Computed values

According to r2SCAN, Cu$_2$HfSTe$_2$ [C2/m, #12] has a calculated min. direct gap of 0.38 eV and a calculated band gap with SOC of 0.00 eV. According to HSE06, La$_4$CmN$_5$ [I4, #79] has a calculated min. direct gap of 0.85 eV. According to r2SCANh, AlGaS$_3$ [Cc, #9] has a calculated min. direct gap of 3.43 eV, a calculated band gap with SOC of 3.43 eV, a D$_{calc}$ of 2.93 g cm⁻³ and an energy relative to competing phases of 10 meV per atom. According to HSEsol, zinc-blende mercury sulfide has a calculated min. direct gap of 0.30 eV, a D$_{calc}$ of 7.73 g cm⁻³ and an energy relative to competing phases of -180 meV per atom. When it is measured, the density is 7730 kg/m³ (β, 298 K). When HgS (F-43m) is measured, the optical gap is 0.54 eV (film, absorption edge from transmission and reflection). According to HSE06, Ba$_2$Br$_5$K [Immm, #71] has a calculated min. direct gap of 4.68 eV and a calculated band gap with SOC of 4.60 eV. According to r2SCAN+U, CaCrO$_8$P$_2$ [C2/m, #12] has a calculated min. direct gap of 0.41 eV. At the HSE06 level, CaCuNpSe$_3$ [Cmcm, #63] shows a calculated min. direct gap of 1.41 eV. At the r2SCAN level, double perovskite La$_2$LiO$_6$Sb shows a calculated min. direct gap of 5.19 eV and a calculated band gap with SOC of 4.93 eV. According to HSE06, C$_7$H$_{15}$BrN$_2$O [P2$_1$, #4] has a calculated min. direct gap of 6.23 eV, a calculated band gap with SOC of 6.06 eV and a calculated smallest direct gap including spin–orbit coupling (SOC) of 6.10 eV. At the HSE06 level, β-In2Se3 [R-3m] shows a calculated min. direct gap of 0.88 eV and a calculated band gap with SOC of 0.33 eV. Measurements on In2Se3 (R-3m) find a smallest direct gap of 1.16 eV (β, in the basal plane, 300 K, optical absorption) and a band gap of 1.31 eV (β). At the HSE06 level, S$_4$SrY$_2$ [Fd$\bar{3}$m, #227] shows a calculated min. direct gap of 3.61 eV and a calculated band gap with SOC of 3.51 eV. As measured, S4SrY2 (orthorhombic, Pnma) has a band gap of 3.1 eV. According to r2SCAN, NaBiSiS4 [P21/c] has a calculated min. direct gap of 2.48 eV and a calculated band gap with SOC of 1.89 eV. At the HSE06 level, BaLa$_2$Se$_4$ [I$\bar{4}$2d, #122] shows a calculated min. direct gap of 2.60 eV, a calculated band gap with SOC of 2.43 eV and a calculated smallest direct gap including spin–orbit coupling (SOC) of 2.43 eV. At the HSE06 level, ClFeLiO$_4$W [P2$_1$/m, #11] shows a calculated min. direct gap of 3.44 eV and a calculated band gap with SOC of 3.42 eV. According to HSE06, trigonal Nd$_2$GeCl$_2$ [No. 164] (remark: 4f levels left out) has a calculated min. direct gap of 0.79 eV. At the HSE06 level, Cl$_6$MnV$_2$ [C2/m, #12] shows a calculated min. direct gap of 3.68 eV. According to HSE06, BaCu2O2 [I41/amd] has a calculated min. direct gap of 2.58 eV and a calculated band gap with SOC of 2.55 eV. According to r2SCAN, AsBaBe$_2$P [I4mm, #107] has a calculated min. direct gap of 0.51 eV. At the HSE06 level, I$_6$STl$_2$ [Fm$\bar{3}$m, #225] shows a calculated min. direct gap of 1.15 eV, a calculated band gap with SOC of 0.52 eV and a calculated smallest direct gap including spin–orbit coupling (SOC) of 0.92 eV. At the HSE06 level, Cl$_2$F$_6$OsRb [Pmmn, #59] shows a calculated min. direct gap of 3.70 eV. At the HSE06 level, zinc ultraphosphate [P$\bar{1}$, #2] shows a calculated min. direct gap of 6.90 eV and a calculated band gap with SOC of 6.89 eV. At the HSE06 level, GaIrSe$_3$ [P2$_1$/m, #11] shows a calculated min. direct gap of 1.72 eV, a calculated band gap with SOC of 1.53 eV and a calculated smallest direct gap including spin–orbit coupling (SOC) of 1.64 eV. At the HSE06 level, SrTiO3 [P4mm] shows a calculated min. direct gap of 3.81 eV and a calculated band gap with SOC of 3.35 eV. Experiment gives SrTiO3 (Pm-3m) a band gap of 3.2 eV (298 K). Experiment gives SrTiO3 (cubic perovskite) a smallest direct gap of 3.75 eV (298 K, Gamma-Gamma). At the HSE06 level, Cl$_7$Ga$_2$In [Pna2$_1$, #33] shows a calculated min. direct gap of 4.61 eV and a calculated band gap with SOC of 4.58 eV. According to HSE06, KPbRbS$_2$ [C2/m, #12] has a calculated min. direct gap of 1.92 eV, a calculated band gap with SOC of 1.55 eV and a calculated smallest direct gap including spin–orbit coupling (SOC) of 1.86 eV. At the HSE06 level, HHfN [F$\bar{4}$3m, #216] shows a calculated min. direct gap of 3.31 eV, a calculated band gap with SOC of 3.02 eV and a calculated smallest direct gap including spin–orbit coupling (SOC) of 3.22 eV. According to HSE06, spinel cadmium aluminate [Fd$\bar{3}$m, #227] has a calculated min. direct gap of 4.52 eV. According to r2SCAN+U, manganese(II,III) oxide [I4$_1$/a, #88] has a calculated min. direct gap of 1.61 eV. At the HSE06 level, Cu$_3$F$_{12}$Rb$_2$Y [C2, #5] shows a calculated min. direct gap of 1.73 eV. According to HSE06, Cs2SiAs2 [Ibam] has a calculated min. direct gap of 2.11 eV. According to HSE06, C8H32N4O16P4 [P-1] has a calculated min. direct gap of 7.51 eV and a calculated band gap with SOC of 7.47 eV. According to r2SCAN, calcium selenite [P2$_1$/c, #14] has a calculated min. direct gap of 5.04 eV.